DFT results

According to r²SCAN, GeO2 (I-42d, #122) (T = 300 K) has a phonon frequency at 50% of cumulative κ_lat (grain size 100 nm) of 81 cm⁻¹ and a phonon frequency at 90% of cumulative κ_lat (grain size 100 nm) of 210 cm⁻¹.
According to r2SCAN+rVV10 with HSE06 band edges, a vacant H site (Vac_H) in C21H14BrClN2 (P-1, #2) (2i site, fractional coordinates 0.3, 0.9, 0.09, in equilibrium with the competing phases the host would decompose into) (remark: further charges may be stable) has a formation energy ΔEf with the Fermi level at the center of the bandgap of 2.31 eV.
According to r2SCAN+rVV10 and r2SCAN, TiP2S6 (R3, #146) (remark: signs depend on the cell's orientation) has a piezoelectric coefficient d11 of -0.2 pC/N, a piezoelectric coefficient d14 of 6.2 pC/N, a piezoelectric coefficient d15 of 5.8 pC/N, a piezoelectric coefficient d22 of 0.1 pC/N, a piezoelectric coefficient d31 of -0.1 pC/N and a piezoelectric coefficient d33 of 0.5 pC/N.
At the r2SCAN+U level, Fr2TlFeF6 (Fm-3m, #225) shows a m*_DOS (electrons) of 43 mₑ, a 300 K effective density of conduction-band states NC of 7.2e+21 per cm³, a gap to the next-higher conduction band in the same spin channel of 0.00 eV, an effective mass of a hole (m*h) of 1.3 mₑ, a hole DOS mass mdh of 2.5 mₑ and an effective density of states in the valence band at 300 K of 1e+20 per cm³.
At the r2SCAN+D3(BJ) level, alpha-KrF2 (I4/mmm) (at 8 GPa) shows a lowest zone-centre optic mode frequency (negative when imaginary) of 226.5 cm⁻¹.
According to HSE06+BSE, ordered In0.5Al0.5Cl3 (C2, #5) (under uniaxial strain of +1.5% in the [100] direction, other dimensions fixed) has a lowest direct exciton binding energy of 1.303 eV, an E_opt (first bright exciton) of 4.232 eV, a photon energy at which the absorption coefficient reaches 10 μm⁻¹ of 4.178 eV, a reflectance at 589 nm of 10.03 % and an index of refraction at 589 nm of 1.927.
According to PET-OMat-S (machine-learned potential), ordered CdS0.5Te0.5 (Pmc21, #26) has an arithmetic mean of the Voigt and Reuss shear moduli of 14.02 GPa, an E_VRH of 37.88 GPa, a Poisson's ratio (Voigt–Reuss–Hill average) of 0.351, a polycrystalline longitudinal sound velocity of 3.442 km/s, a S-wave velocity of the polycrystalline material of 1.648 km/s and a θD from the mean sound velocity of 175.8 K.
At the GGA-PBEsol level, ordered ZnTe0.5S0.5 (Pmc21, #26) shows a maximum phonon frequency at Γ (simulation cell) of 304.3 cm⁻¹ and a mixing energy relative to ZnS and ZnTe in the P63mc structure of 41.79 meV per atom.
At the r²SCAN level, Sr2Mn3Bi2O2 (I4/mmm) shows an occupation n_2p per O atom of 5.3 and an oxygen 2p band centre (filled states only, Fermi level at zero) of -4.66 eV.
In the lab, MnSi (P213) shows a saturation moment per atom of 0.2 μB (cubic B20, single crystal, SQUID magnetometry). At the OFR2 level, B20 MnSi (P213, #198) shows a magnetization M of 0.50 μB/atom.
According to r²SCAN, LaGeS3 (P21/c, #14) has a Ge–S nearest-neighbor distance of 2.19 Å and a La–S nearest-neighbor distance of 2.91 Å.
According to r2SCAN+rVV10 with HSE06 band edges, F-43m BeSe(110) on C2/m Na5NpO6(010) has a VBO (film relative to the substrate) of 1.15 eV and a CBO (film relative to the substrate) of 1.54 eV.